First-principles data

When HgGa2Se2Te2 (C2) is calculated with HSE, the formation energy is -0.5 eV per atom.
We ran r²SCAN on TiCo$_{5}$Ga$_{2}$ (#139) and found that its formation energy is -0.2 eV per atom.
When CaO$_{2}$ (calcium peroxide) (#205) is calculated with HSE, the formation energy is -1.9 eV per atom. As measured, CaO2 (CaC2 type, I4/mmm) has a formation enthalpy of -157.5 kcal/mol, or -2.277 eV/atom (298 K).
We ran r²SCAN on LaGaF (#166) and found that its formation energy is -2.4 eV per atom.
We ran vdW-DF-cx on B2 HfRu (Pm-3m) and found that its formation energy is -0.8 eV per atom. Experiment gives it a formation enthalpy of -183.6 kJ/mol (calorimetry).
When Ca3Ga2Sn2 (Immm) is calculated with r²SCAN, the formation energy is -0.7 eV per atom.
When RbTiIO$_{6}$ (#149) is calculated with r²SCAN, the formation energy is -1.6 eV per atom.
We ran SG4 on stannite CZTSe and found that its formation energy is -0.3 eV per atom. Measurements on Cu2ZnSnSe4 (I-4) find a formation enthalpy of -391.91 kJ/mol (298 K, calorimetry from elements).
We ran r²SCAN on Ti$_{3}$PdN (#221) and found that its formation energy is -1.1 eV per atom.
We ran r²SCAN on MnAgAuGa (#115) and found that its formation energy is -0.1 eV per atom.
We ran r²SCAN on Na$_{2}$Cu$_{2}$TeSe (#187) and found that its formation energy is -0.6 eV per atom.
When FePtSe$_{4}$ (#14) is calculated with r²SCAN (remark: doubtful), the formation energy is -0.2 eV per atom.
We ran rev-vdW-DF2 on Sn$_{4}$Ge$_{4}$SeS$_{7}$ (#6) and found that its formation energy is -0.4 eV per atom.
We ran r²SCAN+rVV10 on LaSiBr (#164) and found that its formation energy is -1.5 eV per atom.
When Mg3Pd (P63/mmc) is calculated with r²SCAN, the formation energy is -0.4 eV per atom.
When CaPbHgO$_{2}$Cl$_{2}$ (#8) is calculated with HSE, the formation energy is -1.6 eV per atom.